## TlPbNdBr6 (P-31c)
HSE06 results
remark: 4f levels left out
calculated least direct gap: 4.36 eV

## AgGaSe2O6 (#62)
r2SCAN + SOC results
r2SCAN gap with the coupling: 3.47 eV

## Al4Ga3W2 (#12)
r2SCAN results
states at the Fermi level: 0.25 per eV per atom

## amorphous Hf-Zr-Al-O-N (cation ratio Hf:Zr:Al = 46:36:18, N/(N+O) = 0.13)
r2SCAN+rVV10 results
remark: a learned potential made the glass
harmonic heat capacity (500 K): 0.416 J/(g K)
harmonic heat capacity (600 K): 0.431 J/(g K)

## C2MgN2Se2 (#14)
rVV10 results
hole mass (harmonic mean over directions): 0.937 m_e

## ZnLi2GeS4 (#7), calculated at 600 K
r2SCAN results
lattice thermal conductivity (a): 4.0 W/(m K)
lattice thermal conductivity (b): 3.4 W/(m K)
lattice thermal conductivity (c): 3.5 W/(m K)

## SrKF3 (#59), vacancy on the Sr sublattice (V_Sr)
r2SCAN with HSE06 band edges results
remark: By its imaginary polar vibration the perfect crystal would distort at 0 K, and these numbers are for the undistorted form
unpaired electrons (charge -1): 1
unpaired electrons (charge -2): 0.00

## C12H8CaN2O6 (#14)
r2SCAN+rVV10 results
nearest neighbours (C–H): 1.08 Å
nearest neighbours (C–O): 1.26 Å
nearest neighbours (O–N): 1.30 Å
nearest neighbours (C–C): 1.37 Å
nearest neighbours (Ca–O): 2.32 Å

## Bi2AgF8 (#12)
HSE06 results
electronic permittivity: 3.58
refractive index: 1.89
birefringence: 0.465
reflectance below the gap: 0.095
electronic polarisability: 16.3 Å³ per formula unit

## Mg3Ba2F10 (#12), F interstitial (F_i)
r2SCAN with HSE06 band edges results
zero phonon line (electron capture at charge 0): 7.42 eV
relaxation energy (electron capture at charge 0): 2.04 eV
mean phonon energy (electron capture at charge 0): 52 meV
lower bound on the Huang Rhys factor (electron capture at charge 0): 39.2
classical barrier to nonradiative capture (electron capture at charge 0): 3.54 eV
emission peak if radiative (electron capture at charge 0): 5.38 eV

## YSi3N5 (#19), vanadium on the Y site
r2SCAN with HSE06 band edges results
remark: further charges may be stable
zero phonon line (hole capture at charge -1): 2.61 eV
relaxation energy (hole capture at charge -1): 0.77 eV
mean phonon energy (hole capture at charge -1): 66 meV
lower bound on the Huang Rhys factor (hole capture at charge -1): 11.8
emission peak if radiative (hole capture at charge -1): 1.83 eV

## Ni2SbTe (#164)
r2SCAN+rVV10 results
formation energy: -0.16 eV per atom

## InRb6P3S14 (#15), Br on the S site (Br_S), Wyckoff position 8f (0.07, 0.05, 0.35)
HSE06 results
transition level above valence band (+1/0): 1.66 eV
transition level below conduction band (+1/0): 1.40 eV
transition level above valence band (0/-1): 1.72 eV
transition level below conduction band (0/-1): 1.34 eV

## Pd (Fm-3m), +1.5% biaxial strain in the (111) plane
AM05 results
density of states within about 0.2 eV of the Fermi level: 2.215 states/eV per atom
mean Fermi velocity: 2.964 10⁵ m/s
energy relative to the unstrained cell: 5.727 meV/atom
mean in-plane stress, positive in tension: 4.200 GPa

## L12 MgPt3
MS-B86bl results
volume: 14.9 Å³ per atom
observed: MgPt3 (P4/mmm): volume = 14.00 Å³/atom (diffraction)

## Y5Ir2Bi (I4/mcm)
r2SCAN results
hydrostatic bulk modulus: 56.1 GPa

## AlFe (#11)
r2SCAN results
electrons per atom (filled shells, Fe 3d): 6.9
band centre from the Fermi level (filled shells, Fe 3d): -2.52 eV
electrons per atom (filled shells, Al 3p): 2.4
band centre from the Fermi level (filled shells, Al 3p): -4.15 eV

## NdMg5Ni (Cmcm)
r2SCAN results
unscreened plasma energy of free electrons: 3.46 eV
least unscreened plasma energy over polarisations: 2.42 eV
lowest plasmon: 11.75 eV
plasmonic quality −ε1/ε2 at 633 nm: 0.55
sunlight absorbed by an opaque piece: 30 %
daylight through a 10 nm film: 21 %

## Y6PTe5 (#12)
r2SCAN+rVV10 results
permittivity at 633 nm (ε1): 0.32
permittivity at 633 nm (ε2): 4.8

## stannite CuZn2GaSe4 (I-42m), Mg on Ga's site, in the growth that favours it most
r2SCAN with HSE06 band edges results
formation energy with Fermi level in mid gap: 0.21 eV

## Cu2YGe2 (#139)
r2SCAN results
net magnetic moment: 0.00 μB per atom

## ScYOSe2 (#129)
r2SCAN results
energy above hull: 88 meV/atom
cohesive energy: 5.83 eV/atom
density: 4.94 g/cm³

## MgCu2SnTe4 (P-42m)
r2SCAN results
formation energy: -0.38 eV per atom

## AlGeSe3 (#162), calculated at 300 K
r2SCAN+rVV10 results
lattice thermal conductivity (a): 8.8 W/(m K)
lattice thermal conductivity (b): 8.8 W/(m K)
lattice thermal conductivity (c): 1.6 W/(m K)

## Sr6ScAlB6O18 (#148)
r2SCAN results
vibrational free energy (50 K): 91 meV/atom
vibrational free energy (100 K): 89 meV/atom
vibrational free energy (200 K): 81 meV/atom
vibrational free energy (298 K): 67 meV/atom
vibrational free energy (600 K): -9 meV/atom
vibrational free energy (1000 K): -162 meV/atom

## C25H34O3 (P1)
r2SCAN+rVV10 results
elastic constant (C44): 7.4 GPa
elastic constant (C55): 6.1 GPa
elastic constant (C66): 3.8 GPa
elastic constant (C14): -0.9 GPa
elastic constant (C15): 1.2 GPa
elastic constant (C16): -1.3 GPa

## Hf2Al2Ca3SiO12 (#142)
HSE06 results
calculated least direct gap: 6.32 eV
density: 5.18 g/cm³
energy above competing phases: -12 meV/atom

## paramontroseite VO2 (Pnma), +2% biaxial strain in the (001) plane, other dimensions held
MACE-MPA-0 (machine-learned potential) results
remark: doubtful: it relaxed to a cell whose proportions differ from the given one's by over 8%; without LO-TO splitting
highest zone-center phonon frequency: 675 cm⁻¹
observed: unstrained VO2 (low-temperature phase, P21/c): highest zone-centre phonon = 710 cm⁻¹ (infrared-active, E perpendicular to a_m, infrared spectroscopy)

## VCdNaO4 (#63)
r2SCAN results
highest phonon frequency: 960 cm-1
highest longitudinal phonon frequency at gamma: 960 cm-1
mean phonon frequency: 340 cm-1
Debye temperature of the mean phonon frequency: 652 K
widest phonon gap: 265 cm-1
zero point energy: 63.2 meV/atom

## C14H18 (#14)
r2SCAN+rVV10 results
mean Bader charge (C): -0.04 e
mean Bader charge (H): 0.03 e

## PuY2Cs3Se6 (#12)
r2SCAN+rVV10 results
calculated least direct gap: 0.99 eV
calculated band gap with spin-orbit coupling: 0.84 eV

## Pb2CO3F2 (#60)
r2SCAN results
elastic constant (C11): 100 GPa
elastic constant (C12): 54.7 GPa
elastic constant (C13): 45.7 GPa
elastic constant (C22): 94.6 GPa
elastic constant (C23): 39.2 GPa
elastic constant (C33): 59.4 GPa